| Crystal | Symmetry | Case | experiment | Theory | Remark | Result |
|---|---|---|---|---|---|---|
| FeMnSi | P-62m | - | - | r²SCAN | - | rms displacement along one axis at 298 K (Mn) 0.075 Å; rms displacement along one axis at 298 K (Fe) 0.066 Å; rms displacement along one axis at 298 K (Si) 0.072 Å |
| Hf2ON2 | I4/mmm | O self-interstitial | - | r²SCAN with HSE06 band edges | further charges may be stable | zero phonon line (hole capture at charge -2) 1.56 eV; relaxation energy (hole capture at charge -2) 0.95 eV; mean phonon energy (hole capture at charge -2) 20 meV; lower bound on the Huang Rhys factor (hole capture at charge -2) 48.4; classical barrier to nonradiative capture (hole capture at charge -2) 0.10 eV; emission peak if radiative (hole capture at charge -2) 0.61 eV |
| SnPd5Te | P4/mmm | - | - | r²SCAN | - | electrons per atom (filled shells, Pd 4d) 9.3; band centre from the Fermi level (filled shells, Pd 4d) -3.13 eV; electrons per atom (filled shells, Sn 5s) 1.4; band centre from the Fermi level (filled shells, Sn 5s) -8.28 eV; electrons per atom (filled shells, Sn 5p) 2.6; band centre from the Fermi level (filled shells, Sn 5p) -4.21 eV |
| Ir7Ag | P4/mmm | - | - | HSE06 | - | density of states within about 0.2 eV of the Fermi level 0.703 states/eV per atom |
| ordered GdInSe2.5S0.5 | Cm | - | - | r²SCAN+D3(BJ) | - | lowest optical phonon at the zone centre (negative if imaginary) 28.99 cm⁻¹ |
| CaSb2F12 | C2 | neutral O interstitial defect, 45-atom cell, μ_i = μ_i(pure element) | - | LDA | doubtful: it includes the strain energy of another functional's geometry | formation energy 2.0 eV |
| Zn3SeS2 | Cc | F-on-S substitution, Wyckoff position 4a at (0.39, 0.25, 0.63), chemical potentials most favourable to the defect | - | r²SCAN with HSE06 band edges | - | formation energy with Fermi level at valence band top (charge +1) -0.47 eV; formation energy with Fermi level at valence band top (charge -1) 4.08 eV |
| PdK2H4 | I4/mmm | p-type carriers | - | r²SCAN + spin-orbit coupling | The holes are so heavy that they may hop rather than move in bands, which the calculation assumes | Seebeck coefficient at 600 K (doping 1e+18 per cm³) 840 μV/K; Seebeck coefficient at 600 K (doping 1e+19 per cm³) 642 μV/K; Seebeck coefficient at 600 K (doping 1e+20 per cm³) 443 μV/K; Seebeck coefficient at 600 K (doping 1e+21 per cm³) 243 μV/K |
| CeTlCs2Se4 | P2/m | - | - | HSE06 | - | sizes of the largest moments within atomic spheres (Ce) 0.99 μB |
| ordered CaGe0.5Si0.5N2 | I-4 | p-type carriers | - | r²SCAN + spin-orbit coupling | - | Seebeck coefficient at 300 K (doping 1e+18 per cm³) 707 μV/K; Seebeck coefficient at 300 K (doping 1e+19 per cm³) 510 μV/K; Seebeck coefficient at 300 K (doping 1e+20 per cm³) 322 μV/K; Seebeck coefficient at 300 K (doping 1e+21 per cm³) 165 μV/K |
| film of Pd(001) on β-gallia-type Al2O3(100) | - | - | - | r²SCAN+rVV10 | - | spacing 2.37 Å |
| Cs3Ag2SrBr9 | P-3m1 | - | - | r²SCAN+rVV10 | - | unscreened plasma energy of free electrons 0.97 eV; least unscreened plasma energy over polarisations 0.66 eV; lowest plasmon 1.39 eV; width of clear window above plasmon 0.00 eV; sunlight absorbed by an opaque piece 77 %; daylight through a 10 nm film 93 % |
| HgI2/ZrSe3 bilayer | - | - | - | r²SCAN+rVV10 with HSE06 band edges | - | electron barrier from the lower sheet into the upper 0.634 eV |
| Th6N5F | C2/m | - | - | PBEsol | - | density 12.27 g/cm³; energy above competing phases 50 meV/atom; states at Fermi level 0.42 per eV per atom |
| Ga2In5Sb7 | I-4m2 | - | - | PET-OMat-S (machine-learned potential) | - | formation energy -0.1 eV per atom |
| BaRuIrP2 | I-4m2 | - | - | r²SCAN | - | absorption of a small sphere in water (400 to 700 nm) 15 μm²/μm³; absorption of a small sphere in water (700 to 1350 nm) 4.9 μm²/μm³ |
| SnRhS | P21/c | - | - | perturbation theory (r²SCAN) | - | electronic permittivity, as AMSET was given it 22.6 |
| PaCr2Na2S6 | C2/m | - | - | r²SCAN | - | band centre from the Fermi level (filled shells, S 3p) -3.89 eV |
| Sr6Te5Se | C2/m | - | - | r²SCAN+rVV10 shifted to the HSE06 gap | - | computed onset above band gap 0.71 eV; onset of direct absorption at 10 per μm 3.37 eV; direct absorption at 589 nm 0.00 per μm; efficiency of an ideal solar cell 0.5 μm thick by direct absorption 2.2 % |
| Cr5B3 | I4/mcm | - | - | r²SCAN | - | states at the Fermi level 0.70 per eV per atom |
| ordered Mg0.5Zn0.5O | R-3m | - | - | HSE06 | - | static dielectric constant 16 |
| Al2LuLaO6 | P4/mmm | at a pressure of 6 GPa | - | PBEsol | - | electron effective mass 0.47 electron masses |
| alpha-SrSiO3 | C2/c | -1.2% uniaxial strain parallel to [010] | unstrained SrSiO3 (C2/c): volume 14.87 Å³/atom (293 K, diffraction) | r²SCAN | - | volume 15 Å³ per atom |
| C10H16N2O7 | P1 | self-trapped electron | - | r²SCAN+rVV10 | - | trapping energy 0.55 eV; level below conduction band 1.18 eV; distortion energy 0.63 eV |
| In3AgPdIrY3 | P-6 | - | - | r²SCAN | - | field gradient Vzz (Ag) 4.31 ×10²¹ V/m²; field gradient's asymmetry (Ag) 0.00; field gradient Vzz (In) -10.4 ×10²¹ V/m²; field gradient's asymmetry (In) 0.38; quadrupole coupling size (In) 194 MHz; highest NQR line (In) 32.0 MHz |
| Lu3B5O12 | Pmna | C-on-O substitution, 4g site at (0.25, 0.66, 0.25) | - | r²SCAN with HSE06 band edges | further charges may be stable | transition level above valence band (+4/+2) 1.70 eV; transition level below conduction band (+4/+2) 5.47 eV; transition level above valence band (+2/+1) 2.01 eV; transition level below conduction band (+2/+1) 5.16 eV; transition level above valence band (+1/0) 2.54 eV; transition level below conduction band (+1/0) 4.63 eV |
| Mg3CoAl3Ge2 | P-62m | - | - | r²SCAN | - | states at the Fermi level per eV per atom of its element (Co 3d) 0.31; states at the Fermi level per eV per atom of its element (Al 3p) 0.15; states at the Fermi level per eV per atom of its element (Ge 4s) 0.012; states at the Fermi level per eV per atom of its element (Ge 4p) 0.43 |
| RhCoFe2(102) surface | P4/mmm | - | - | r²SCAN | - | surface energy 2.3 J/m² |
| Sn5PSe4 | I4/mmm | - | - | r²SCAN+rVV10 | - | resistivity times mean free path along worst axis 60.5 ×10⁻¹⁶ Ω m² |
| Zn5CuCo2Sc2 | P4/mbm | - | - | r²SCAN | - | field gradient Vzz (Sc) -4.30 ×10²¹ V/m²; field gradient's asymmetry (Sc) 0.42; quadrupole coupling size (Sc) 22.9 MHz; highest NQR line (Sc) 4.81 MHz; field gradient Vzz (Co) 2.83 ×10²¹ V/m²; field gradient's asymmetry (Co) 0.04 |
| 1T-ZrSe2 | P-3m1 | - | - | r²SCAN | - | band edge's slope at 300 K (valence edge at a fixed lattice) 0.01 meV/K; band edge's zero point shift (valence edge at a fixed lattice) 31 meV; band edge's shift at 300 K (valence edge at a fixed lattice) 25 meV |
| Cu2GaS3 | Cc | - | - | HSE06 | - | volume 19 Å³ per atom |